- ZrPt2Ba3O9 (space group P63/mmc), CB electrons: r2SCAN + SOC (remark: The electrons are so heavy that they may hop rather than move in bands, which the calculation assumes) thermoelectric power at 600 K and a carrier density of 1e+18 cm⁻³ -812 μV/K, thermoelectric power at 600 K and a carrier density of 1e+19 cm⁻³ -613 μV/K, thermoelectric power at 600 K and a carrier density of 1e+20 cm⁻³ -416 μV/K, thermoelectric power at 600 K and a carrier density of 1e+21 cm⁻³ -222 μV/K
- Al3CuTa2 (space group P63/mmc): r²SCAN root-mean-square Fermi speed ⟨v_F²⟩^(1/2) 4.52 10⁵ m/s, plasma frequency along the a axis 2.02 eV, ħω_p,b 2.02 eV, c-axis plasma energy ħω_p 3.25 eV
- CuBiTeO6 (space group Pc): r²SCAN volume per atom 12.4 Å3/atom
- NpCa4N5 (space group I4/m): r²SCAN nearest-neighbour bond length d(Np–N) 2.06 Å, nearest-neighbour bond length d(Ca–N) 2.42 Å
- In2ZnAg4 (space group C2/m): r²SCAN ⟨V_Bader⟩(Ag) 19.0 Å³, ⟨V_Bader⟩(Zn) 15.2 Å³, ⟨V_Bader⟩(In) 21.6 Å³
- RhNi2Mo (space group Pnma): r²SCAN nearest-neighbour bond length d(Mo–Ni) 2.52 Å, nearest-neighbour bond length d(Ni–Rh) 2.57 Å
- ordered Hf0.125Zr0.875 (space group Immm), +2.4% isotropic strain within the (100) plane: PET-OMAD-S (machine-learned potential) strain energy 13.01 meV atom⁻¹, average in-plane stress (σ_xx + σ_yy)/2 (tensile > 0) 3.781 GPa
- SrCdYTaO6 (space group F-43m), on the lattice of SrMgYTaO6: PBEsol (remark: doubtful: two programs disagree under PBEsol) electron effective mass m* 0.67 m0
- TcMg2Sc2 (space group I4/mmm): r²SCAN width of the hyperbolic region 0.00 eV, average interband contribution to Im(ε) in the 800–2500 nm range 38
- Ba4GeP (space group P4/mmm): r²SCAN avg. on-site spring constant k of Ba 38 N/m, avg. on-site spring constant k of Ge 48 N/m, avg. on-site spring constant k of P 50 N/m
- Ag5Zn (space group Cm): r²SCAN R at λ = 450 nm 87 %, R at λ = 550 nm 90 %, R at λ = 633 nm 90 %, R at λ = 650 nm 89 %
- CsHSi2O5 (space group Pnma): HSE06 theoretical E_gap 6.60 eV
- NdTbO2CN2 (space group P3m1): r²SCAN electron effective mass m* 0.85 m0
- Pt5Pd6Mg (space group Cmmm): r²SCAN bulk resistivity times mean free path along the axis where the product is largest 10.4 ×10⁻¹⁶ Ω m²
- GaInBa2S5 (space group Cmc21), valence-band holes: HSE06 + SOC thermoelectric power at 300 K and a carrier density of 1e+18 cm⁻³ 536 μV/K, thermoelectric power at 300 K and a carrier density of 1e+19 cm⁻³ 341 μV/K, thermoelectric power at 300 K and a carrier density of 1e+20 cm⁻³ 168 μV/K, thermoelectric power at 300 K and a carrier density of 1e+21 cm⁻³ 62 μV/K
- RhCs2Cl2Br4 (space group I4/mmm): BLYP (remark: doubtful: it includes the strain energy of another functional's geometry) E_f -1.31 eV/atom
- AlAg2Ba (space group R-3m): r²SCAN wavelength of the dip in R(λ) 400 nm, reflectance at the local minimum of the reflection spectrum 22 %
- La2Zr2O5S2 (space group I4/mmm): r2SCAN shifted to the HSE06 gap RI (long-wavelength limit) 2.20, optical permittivity ε_opt 4.83, 589 nm refractive index 2.27, optical anisotropy Δn in the long-wavelength limit 0.009, double refraction for 589 nm light 0.015, reciprocal dispersive power 23
- ThNF(10-10) (space group R-3m), 5.7 Å thin film: r²SCAN theoretical E_gap 0.97 eV [experiment: bulk ThNF (R-3m): band gap 3.0 eV (approximate experimental value)]
- SbAlF6 (space group R-3): vdW-DF2 lowest zone-center optical phonon frequency (negative if imaginary) 137.9 cm-1
- ordered Sr0.5Ca0.5GaSi (space group P63/mmc): r²SCAN unscreened Drude ħω_p 3.11 eV, lowest principal unscreened plasma frequency 3.06 eV, energy of the lowest-lying plasmon 13.34 eV, solar absorptance of an opaque sample 55 %, daylight transmittance of a 10 nm film 28 %, width of the hyperbolic region 0.10 eV
- Cu2HgGe0.6Sn0.4S4 (space group I-42m), random-alloy phase: r²SCAN enthalpy of mixing 2.7 meV atom⁻¹, interaction parameter Ω 0.092 eV per shared site, ρ 5.55 g/cm³, volume in excess of the Vegard's law prediction 0.0 %
- amorphous In0.38Sn0.34W0.18Si0.1O1.99: r2SCAN+rVV10 (remark: a learned potential made the glass) Cahill-Pohl minimum thermal conductivity at 300 K 0.84 W m-1 K-1, high-T Cahill-Watson-Pohl minimum thermal conductivity 0.92 W m-1 K-1, longitudinal wave velocity 4.55 km s⁻¹, transverse sound velocity 2.37 km s⁻¹
- film of Hf (0001) on Li3P (10-10), fit 2: r2SCAN+rVV10 (remark: this method failed a lab check: work of separation) ideal work of separation 1.50 J/m2
- Cu8Au(100) (space group I4/mmm), 11.6 Å thin film: HSE06 (remark: doubtful: it includes the strain energy of another functional's geometry) specific surface energy 1.46 J/m2
- Mg3P2 (space group P-3m1): r²SCAN theoretical Kane energy parameter of the lowest vertical band-to-band transition 4.16 eV
- InLuO2F2 (space group Pc): r2SCAN+D4 theoretical E_gap 2.75 eV
- Na3GaS3O12 (space group R-3): r²SCAN m_e* (∥ ab) 0.80 m0, m_e*[001] 0.52 m0
- ThCuKS3 (space group Cmcm): r²SCAN E_f -1.69 eV/atom
- Li2O (space group Pnma), at 300 K: r²SCAN frequency at which the normalised accumulated lattice thermal conductivity reaches 50% 129 cm-1, frequency at which the normalised accumulated lattice thermal conductivity reaches 90% 404 cm-1
- AgSb2 (space group P-3m1): OFR2 electronic density of states near the Fermi level (within about 0.2 eV) 0.427 states/eV per atom
- PuLiRbCl5 (space group C2/c): r2SCAN+rVV10 magnitude of the spin contribution to the plutonium magnetic moment in the presence of SOC 4.53 Bohr magnetons, net μ_spin (SOC) 4.85 μB per formula unit